Calculated properties

When Ba2Nb15O32 [R-3] is calculated with DFT-r2SCAN (remark: may be too low, without LO-TO splitting), the phonon cutoff frequency is 787 cm-1.
When FeCuS [P4/nmm] is calculated with DFT-r2SCAN, the softest optical mode frequency at q = 0 (negative if unstable) is 70.57 cm-1.
We ran DFT-r2SCAN on amorphous Mo52Ta26Si22 (remark: a learned potential made the glass; this method failed its lab check) and found that its total thermal conductivity λ at T = 600 K is 10.1 W/(m·K).
When Au2HfTe3 [C2/m] is calculated with r2SCAN + SOC (remark: The undoped crystal's own electrons and holes change the coefficient by 10 μV/K or more up to 10¹⁹ per cm³ at 600 K and up to 10²⁰ at 900 K, and the second set's often at heavier doping and lower temperature too. Those values, of which some even have their sign reversed, hang on the gap, and on giving electrons and holes the same relaxation time. r2SCAN usually makes a gap too narrow. HSE06 gives these bands a gap of 0.71 eV), the undoped electrical conductivity normalised by relaxation time τ (third principal axis, 300 K) is 0.00055 ×10¹⁸ per Ω m s, the undoped electrical conductivity normalised by relaxation time τ (third principal axis, 600 K) is 0.10 ×10¹⁸ per Ω m s and the undoped electrical conductivity normalised by relaxation time τ (third principal axis, 900 K) is 0.72 ×10¹⁸ per Ω m s.
When SrMgSi [P63/mmc] is calculated with DFT-r2SCAN, the m_e* is 0.22 mₑ.
We ran r2SCAN+rVV10 on Ba2In3GaP4 [P3m1] and found that its crystallographic density D_x is 5.05 g/cm^3, its formation energy ΔE_cp relative to the most competing phases is 36 meV per atom and its cohesive energy is 3.71 eV/atom.
When C18H14N4O2 [P-1] is calculated with r2SCAN+rVV10, the d_NN(H–N) is 1.02 angstrom, the d_NN(C–H) is 1.08 angstrom, the d_NN(C–O) is 1.23 angstrom, the d_NN(C–N) is 1.33 angstrom and the closest C–C contact distance is 1.39 angstrom.
When V4Mo3Ru [Pmmm] is calculated with DFT-r2SCAN, the V 3d PDOS at E_F (states/eV/V atom) is 0.44, the Mo 4d PDOS at E_F (states/eV/Mo atom) is 0.41 and the Ru 4d PDOS at E_F (states/eV/Ru atom) is 0.32.
We ran r2SCAN + SOC on RbSnClF2 [Cm] and found that its VB spin splitting is 18 meV, its k-linear spin-splitting coefficient of the valence band is 0.14 eV Å, its SOC-induced conduction-band spin splitting is 16 meV and its conduction-band spin-splitting coefficient α is 0.28 eV Å.
We ran CHGNet 0.3.0 (machine-learned potential) on Sr2PdCu [R3m] (-2% biaxial strain in the (11-20) plane) and found that its softest optical mode frequency at q = 0 (negative if unstable) is 48.93 cm-1.
We ran DFT-r2SCAN on Rb2Mg5Tl3 [I4/mmm] and found that its N(E_F) including spin-orbit coupling is 0.50 per eV per atom.
We ran DFT-r2SCAN on InAsO4·H2O(010) [P-1] (outermost layer O, subsurface H, from the bulk band edges) and found that its surface electron affinity is 4.23 eV.
We ran DFT-r2SCAN on a dilute Al solute in Ti4Ni2O [Fd-3m] (remark: it replaces Ti) and found that its heat of solution ΔH_sol at the solubility limit is 0.10 eV and its volume change of the host lattice is -4.1 Å³ per solute atom.
We ran DFT-r2SCAN on the (110) surface of Nb5Sb4 [I4/m] and found that its surface energy per unit area is 0.73 J m-2.
We ran DFT-r2SCAN on cubic zirconium oxysulfide and found that its largest linear electro-optic coefficient is 3.42 pm/V, its (n³r)_max is 63.4 pm/V, its largest n³r divided by the dielectric constant along the field is 3.74 pm/V and its refractive index n is 2.647.
We ran BEEF-vdW on TmPO4 (thulium orthophosphate) [I41/amd] and found that its E_form is -3.05 eV/atom. Experiment gives it a formation enthalpy of -1965 kJ/mol (powder, 298.15 K, oxide-melt solution calorimetry).
We ran DFT-r2SCAN on V3GaCN [P-3m1] and found that its electronic density of states at the Fermi level N(E_F) is 0.51 per eV per atom.
When CaMnF4 [C2/c] is calculated with r2SCAN+U, the B/G is 2.16, the longitudinal sound velocity is 5.69 km s⁻¹, the transverse speed of sound is 3.04 km s⁻¹, the average sound speed v_avg is 3.40 km s⁻¹, the θ_D is 430 K and the κ_ph,min is 1.2 W/(m·K).
When the (111) surface of Co2GaAl [P4/mmm] (ending in Co2GaAl over Co2GaAl) is calculated with DFT-r2SCAN, the magnetic moment within the atomic spheres of the uppermost Co atoms is 1.31 μ_B.
We ran DFT-HSE06 on PtBe16Sn8Ge7As32 [P2] and found that its calculated E_gap is 0.00 eV.
We ran DFT-r2SCAN on BaPbBi2 [Cmcm] and found that its E_form is -0.53 eV/atom.
When nitrogen on the oxygen site in Ba2CaWO6 (barium calcium tungstate) [I4/m] (4e site (0, 0, 0.27)) is calculated with DFT-HSE06, the (3+/2+) defect level above the top of the valence band is 0.84 eV, the (3+/2+) defect level below the bottom of the conduction band is 3.48 eV, the (2+/+) defect level above the top of the valence band is 1.68 eV, the (2+/+) defect level below the bottom of the conduction band is 2.65 eV, the (+/-) defect level above the top of the valence band is 1.95 eV and the (+/-) defect level below the bottom of the conduction band is 2.38 eV.
We ran r2SCAN+U+rVV10 shifted to the HSE06 gap on CeFeI6 [P-31m] and found that its calculated excess of the optical onset over the energy gap is 0.22 eV, its direct optical absorption onset E_onset at 10 μm⁻¹ is 2.06 eV, its coefficient of direct absorption for 589 nm light is 13 per μm and its ideal solar cell efficiency for a 0.5 μm thick absorber with direct absorption only is 23.7 %.
When 2H-SnS2 [P-3m1] (+2.25% shear strain between [1-100] and [0001]) is calculated with PET-MAD-S 1.6+D3(BJ) (machine-learned potential), the softest optical mode frequency at q = 0 (negative if unstable) is 201.4 cm-1, the isotropic average of the lattice thermal conductivity tensor at 300 K is 10.31 W/(m·K), the κ_L perpendicular to c at 300 K is 14.59 W/(m·K), the lattice thermal conductivity parallel to c (300 K) is 1.752 W/(m·K) and the average lattice thermal conductivity of the isotopically pure crystal at 300 K is 10.54 W/(m·K). Measurements on SnS2 (P-3m1) find a thermal conductivity of 3.45 W/(m K) (nanostructure, 16 nm, in the basal plane, 295 K, microfabricated thermoelectric measurement platform).
When Ba3Gd2Te2O12 [P42/mcm] (temperature: 300) is calculated with Boltzmann equation in PET-OMat, on a structure that the potential relaxed and DFT didn't, the average κ_L at 300 K (MLIP, BTE) is 2.83 W/(m·K), the largest principal value of the lattice thermal conductivity tensor at 300 K (machine learning interatomic potential, phonon BTE) is 3.31 W/(m·K), the κ_L along the lowest-κ direction at 300 K (MLIP, BTE) is 2.59 W/(m·K), the max/min LTC anisotropy at 300 K (MLIP-BTE) is 1.28, the orientation-averaged phonon thermal conductivity at 300 K excluding phonon-isotope scattering (BTE with MLIP force constants) is 2.84 W/(m·K) and the average phonon linewidth-to-frequency ratio at 300 K from the Boltzmann transport equation with a machine-learned interatomic potential is 2.02 %.
When ZnO(10-10) deposited on rhombohedral Al2O3(01-12) is calculated with r2SCAN+rVV10 with HSE06 band edges, the valence-band offset (ZnO minus Al2O3) is 1.48 eV and the conduction-band offset (ZnO minus Al2O3) is -4.19 eV. Experimentally, the interface of ZnO with Al2O3 has a valence band offset of 0 eV (in size, ZnO is Al-doped).
We ran DFT-r2SCAN on Pd7Cu [Fm-3m] and found that its real relative permittivity (n² − k²) at 633 nm is -16 and its absorptive part ε_2 of the complex permittivity for 633 nm light is 18.
We ran DFT-r2SCAN on CaCoRhP2 [I-4m2] and found that its B_0 is 120 GPa.
We ran DFT-r2SCAN on Ca2YBiO6 [R3] and found that its constant-volume specific heat (Cv, 298 K) is 0.428 J/(g K).
When a vacant hydrogen site in C16H12K2O6 [P21/c] (defect on 4e at 0.19, 0.71, 0.24, at the chemical potentials of the phases the host would decompose to) is calculated with r2SCAN+rVV10 with HSE06 band edges, the E_form (E_F at midgap) is 2.27 eV.
When Ta2W [I4/mmm] is calculated with MACE-MPA-0 (machine-learned potential), the softest optical mode frequency at q = 0 (negative if unstable) is 141.5 cm-1.
When K4EuP2S8 [Ibam] is calculated with r2SCAN+rVV10, the phonon cutoff frequency is 600 cm-1, the highest LO phonon frequency at Γ is 597 cm-1, the average phonon frequency is 207 cm-1, the Debye temperature from the mean lattice vibrational frequency is 397 K, the width of the largest phonon bandgap is 142 cm-1 and the ZPE is 38.4 meV per atom.